DFT results

crystal	space group	case	theory	remark	result	observed
Zn2Fr3F8	R-3m, no. 166	-	r2SCAN	-	net spin magnetic moment including spin–orbit interaction 0.87 μB per formula unit	-
Mg3SrSiN4	I4_1/a, no. 88	phosphorus substituting for silicon (P_{Si})	r2SCAN with HSE06 band edges	-	ε(+/0) − E_v 3.42 eV; E_c − ε(+/0) 0.34 eV; ε(0/−) − E_v 3.75 eV; E_c − ε(0/−) 0.01 eV	-
MoVZr	Imma, no. 74	-	r2SCAN	-	E_f -0.10 eV/atom	-
Pb2Fe2Ca2C	C2/m, no. 12	-	PET-OMat-S (machine-learned potential)	-	Voigt–Reuss–Hill shear modulus 22.62 GPa; VRH-averaged elastic modulus E 58.83 GPa; ν_VRH 0.301; v_L (polycrystal) 3.366 km/s; transverse acoustic velocity v_T in polycrystalline form 1.797 km/s; θ_D from elastic constants 216.8 K	-
CdI2-type HfSe2	-	-	WC	doubtful: it includes the strain energy of another functional's geometry	E_f -1.33 eV/atom	-
Zn2Ag2Sr3P4	P-3m1, no. 164	tellurium substituting for phosphorus (Te_{P}) (3-fold site), 1 in 12	r2SCAN	-	substitution energy 0.58 eV	-
Zr2CaTeO8	Cmmm, no. 65	missing calcium atom (v_{Ca})	r2SCAN with HSE06 band edges	further charges may be stable	luminescence band width at 300 K for capture of an electron by the defect with charge -1 0.79 eV	-
Ru7Co5	P3m1	-	LDA	not the ground state	density of states N(E) averaged over approximately E_F ± 0.4 eV 1.144 states/eV per atom; spin polarization near the Fermi level -8.02 %; maximum spin magnetic moment on a single atom 1.419 μB	-
ZnKNaS2	P3m1, no. 156	-	BEEF-vdW	-	lowest Γ-point phonon frequency excluding acoustic modes (imaginary reported as negative) -122.2 1/cm	-
VScMgS4	Imma, no. 74	-	r2SCAN	-	modulus of the scandium nuclear quadrupole coupling e²Qq/h 2.38 MHz; highest NQR transition frequency for Sc 0.500 MHz; main component V_zz of the EFG tensor at V -7.01 ×10²¹ V/m²; vanadium electric field gradient (EFG) asymmetry parameter 0.50; modulus of the vanadium nuclear quadrupole coupling e²Qq/h 8.81 MHz; highest NQR transition frequency for V 1.84 MHz	-
GaP	P4_2/mnm, no. 136	-	PBEsol	-	average volume per atom 21.2 Å3/atom	GaP (F-43m): volume = 20.24 Å³/atom (diffraction)
CuRb2Cl4	Cmce, no. 64	-	r2SCAN+rVV10	-	C44 15.8 GPa; C55 4.5 GPa; C66 4.5 GPa	-
Sr3Gd4O9	R3	-	r2SCAN	-	net magnetization 0.00 μB per atom	-
In2Hf	Cmmm, no. 65	-	r2SCAN	-	imaginary part of the interband dielectric function at 0.5 eV 53; imaginary part of the interband dielectric function at 0.75 eV 40; imaginary part of the interband dielectric function at 1 eV 33; imaginary part of the interband dielectric function at 1.25 eV 30; imaginary part of the interband dielectric function at 1.5 eV 28; imaginary part of the interband dielectric function at 2 eV 29	-
InIrMg	P4_2/mmc, no. 131	-	r2SCAN	-	density of electronic states at ε_F 0.30 per eV per atom	-
V3Ir on a F-terminated diamond (001) substrate	-	-	r2SCAN	-	γ_int -1.15 J/m²	-